First-principles data

According to HSE06, a defect pair of a substitutional F impurity at the O site and the O self-interstitial (F_O–O_i) in hexagonal La2O3 (remark: F_O–O_i(-1) has rearranged away from the named sites; the host may rearrange around F_O–O_i(-3)) has a transition level ε(3−/1−) measured from the VBM of 5.07 eV and a transition level ε(3−/1−) measured down from the CBM of 0.23 eV.
At the HSE06 with spin–orbit coupling level, holes in ordered In0.5Al0.5P [P-4m2] shows a maximum PF/τ at 300 K of 11 ×10¹⁰ W/(m K² s), a maximum PF/τ at 600 K of 39 ×10¹⁰ W/(m K² s) and a maximum PF/τ at 900 K of 76 ×10¹⁰ W/(m K² s).
According to r2SCAN+U, Mn2La3Sb3O14 [R-3m] has an energy above the hull (EAH) of 0.0 meV per atom, a crystal density of 6.29 g/cc and a spin-orbit-corrected formation energy per atom of -2.591 eV per atom.
At the r2SCAN+rVV10 level, W(110) (Im-3m) on an orthorhombic As2SO6(001) substrate, lattice match 2 shows a minimum atom–atom distance between film and substrate of 2.11 Å and an interface dipole of -0.127 eV.
According to r2SCAN+rVV10, Nb2PtTe6 [C2/m] has an average Bader charge of Pt of -0.46 e, an average Bader charge of Nb of 1.26 e and an average Bader charge of Te of -0.34 e.
Measurements on Na3Sb (P63/mmc) find a formation enthalpy of -197.5 kJ/mol (298 K). According to r2SCAN+rVV10, hexagonal Na3Sb [P6_3/mmc] has a formation enthalpy of -0.57 eV per atom.
According to r2SCAN+rVV10, Ccce AuSn4(010) on P42/mnm MgH2(100) has a minimum atom–atom distance between film and substrate of 1.70 Å and an interface dipole of 0.21 eV.
According to r2SCAN, Al28Ta [I-43m] has an incompressibility of 92 GPa.
At the HSE03 level, Au2MgBa [R-3m] (remark: without LO-TO splitting) shows a top zone-centre optical mode of 240 1/cm.
According to r2SCAN, a neutral missing Fe atom (V_Fe) in Pd8Fe3 [C2/m] (site 2a at 0 0 0, Fe-rich) has a formation energy of the unrelaxed defect of 1.89 eV and a change in total magnetization of -3 μB.
According to r2SCAN, amorphous SiO2/HfO2 with an oxide layer of 75% Lu and 25% Ce (remark: a learned potential made the glass) has a ΔVth of -0.295 V, an additional thickness of 2.64 Å and an energy per cation relative to the crystalline oxide of 0.222 eV.
According to r2SCAN+rVV10, TiN(001) on ScN(001) (rock salt structure) (remark: this method failed its lab check) has a work of separation of 0.82 J/m^2, an adhesion energy Wad (capped at twice the metal's surface energy) of 0.82 J/m^2 and a contact angle (CA) of 123 degrees.
According to r2SCAN, ordered Zr0.5Ti0.5Fe [P4/mmm] has an asymmetry parameter of the electric field gradient at Fe of 0.80.
At the HSE06 level, interfacial Sn occupying the Ga site at the Pd(001)/GaAs(001) contact (1.56×10¹⁴ per cm²) (remark: a coarse k-mesh; a lone dopant may differ; an idealized interface; the same calculation in r2SCAN failed its lab check on Si and Ge) shows a change in the conduction-band Schottky barrier with dopant segregation (doped − undoped) of 0.01 eV.
According to GW (G₀W₀@r2SCAN), beta-Ni2As2O7 [C2/m] has a calculated Eg (direct) of 4.44 eV, a calculated Eg (with SOC) of 4.38 eV, a Z_VBM of 0.70 and a Z(CBM) of 0.81.
According to r2SCAN, Y2AgZn16 [R3m] has an interband ε2 at 3 eV of 20 and an interband ε2 at 5 eV of 5.7.
At the MS2 level, RhSrBaH5 [Imm2] (+1.2% uniaxial strain along [100]) shows a hole effective mass (harmonic mean over directions) of 1.857 m_e, a strain energy of 0.205 meV per atom and a σ_uniaxial (tensile > 0) of 0.599 GPa.
According to r2SCAN, Li23O48 [C2/m] has a volume of 9.3 Å³/atom.
According to r2SCAN, YBO3 [Cmcm] has a frequency of the strongest Raman-active phonon of 264 1/cm, a Raman peak area percent (strongest line) of 13, a Raman scattering efficiency of the most intense mode of 15 ×10⁻⁹ per cm per sr, a total Raman efficiency S_tot of 120 ×10⁻⁹ per cm per sr and an isotropic average of the electronic dielectric tensor of 3.34.
At the r2SCAN level, Pd4Ni [R-3m] shows a net magnetization of 0.47 μB per atom.
According to r2SCAN, Sc8AsTe4Se3 [R-3m] has a Sc 3d contribution to N(EF) in states per eV per Sc atom of 0.85, an As 4s contribution to N(EF) in states per eV per As atom of 0.005, an As 4p contribution to N(EF) in states per eV per As atom of 0.037, a Te 5s contribution to N(EF) in states per eV per Te atom of 0.004, a Te 5p contribution to N(EF) in states per eV per Te atom of 0.071 and a Se 4p contribution to N(EF) in states per eV per Se atom of 0.032.
According to HSE06, ordered Mg0.5Hg0.5Se [Pmn2_1] has a calculated Eg (direct) of 1.36 eV, a calculated Eg (with SOC) of 1.29 eV and a calculated lowest direct energy gap with spin–orbit effects of 1.29 eV.
According to r2SCAN with spin–orbit coupling, Zr5Ti7O24 [P2] has a hole-band spin splitting of 0.00 meV and a magnitude of the conduction-band spin splitting of 0.00 meV.
At the r2SCAN+rVV10 level, CuN2F2 [C2/m] shows a mh* along a of 4.2 m_e and a b-axis hole effective mass of 18 m_e.